crystal & space group & case & theory & volume [Å³ per atom] & measured \\
\hline
Mo2Ru2CoIrSi6 & #42 & - & PET-OMAD-S (machine-learned potential) & 15.0 & - \\
Hf2CrCo20B6 & #225 & - & r²SCAN & 10.1 & - \\
Tl3Au2Br7 & #139 & - & r2SCAN+rVV10 & 30.8 & - \\
CdCN2 & #122 & +1.5% biaxial strain parallel to (100) & GGA-PBEsol & 16.6 & unstrained CdCN2 (R-3m): volume 13.10 Å³/atom (diffraction) \\